Calculated properties

Calculations on CaCeSi4 in P6/mmm with r²SCAN yield a net magnetic moment μ of 0.00 μ_B/atom. With PBEsol, we obtain for SrPd5 in P6/mmm a net magnetic moment μ of 0.00 μ_B/atom. Calculations on Cd2SnO4 in Pbam with HSE06 yield a net magnetic moment μ of 0.00 μ_B/atom. Calculations on LiCuSbO4 in P2/c with r²SCAN yield a net magnetic moment μ of 0.00 μ_B/atom. With r²SCAN, we obtain for MgAlB4 in P6/mmm a net magnetic moment μ of 0.00 μ_B/atom. Calculations on PdSi3P4 in I-42m with r²SCAN+rVV10 yield a net magnetic moment μ of 0.00 μ_B/atom. With r²SCAN+rVV10, we obtain for YAuSe2 in C2/m a net magnetic moment μ of 0.00 μ_B/atom. With r²SCAN+U, we obtain for La2NiMnO6 in P21/c a net magnetic moment μ of 0.50 μ_B/atom. Experiment gives it a saturation moment per atom of 0.425 μB (B-site ordered monoclinic double perovskite, ceramic, 10 K, SQUID-VSM magnetometry). With r²SCAN+rVV10, we obtain for cubic cesium potassium antimonide a net magnetic moment μ of 0.00 μ_B/atom. Calculations on Cu7Al16 in Fm-3m with r²SCAN yield a net magnetic moment μ of 0.00 μ_B/atom. Calculations on Li2Y2S3 in R-3m with PBEsol yield a net magnetic moment μ of 0.00 μ_B/atom. With r²SCAN, we obtain for YPd3B2 in P6/mmm (remark: the magnetic order is undecided) a net magnetic moment μ of 0.00 μ_B/atom. With r²SCAN, we obtain for Y3ThP4 in Cmmm a net magnetic moment μ of 0.00 μ_B/atom. With r²SCAN, we obtain for Y2Ti3MoO12 in P21 a net magnetic moment μ of 0.00 μ_B/atom. With r²SCAN, we obtain for LuTi3H8 in Pm-3m a net magnetic moment μ of 0.00 μ_B/atom. Calculations on PbMgF6 in R-3 with r²SCAN yield a net magnetic moment μ of 0.00 μ_B/atom. Calculations on SrBiO2Br in C2/m with PBE yield a net magnetic moment μ of 0.00 μ_B/atom. With PBE, we obtain for AgCuF7 in Imma a net magnetic moment μ of 0.11 μ_B/atom. Calculations on Th3Co2Si2 in Immm with PBE yield a net magnetic moment μ of 0.00 μ_B/atom. Calculations on RhZnAl in I4mm with r²SCAN yield a net magnetic moment μ of 0.10 μ_B/atom. With HSE06, we obtain for TaO2F (tantalum dioxyfluoride) in Pmma a net magnetic moment μ of 0.00 μ_B/atom. With r²SCAN+rVV10, we obtain for K2Mn3S4 in Pccm (remark: the magnetic order is undecided) a net magnetic moment μ of 0.04 μ_B/atom. With r²SCAN+D4, we obtain for HfSe2S in P21/m a net magnetic moment μ of 0.00 μ_B/atom. With r²SCAN, we obtain for TiGaGe in Cmcm a net magnetic moment μ of 0.00 μ_B/atom.